Q: What does LDA give for MgPt₂In (I4/mmm, tetragonal)?
A: The volume is 15.9 Å³/atom.

Q: What does r²SCAN give for orthorhombic aluminium molybdate?
A: The volume is 15.2 Å³/atom.

When OsO2 (P42/mnm) is measured, the volume is 10.75 Å³/atom (diffraction).
Task: estimate the r²SCAN result for pyrite-type osmium(IV) oxide.
Answer: volume 9.7 Å³/atom

Q: What does PET-OMat-S (machine-learned potential) give for Hf₄MnCu (P4/mmm, tetragonal)?
A: The volume is 18.3 Å³/atom.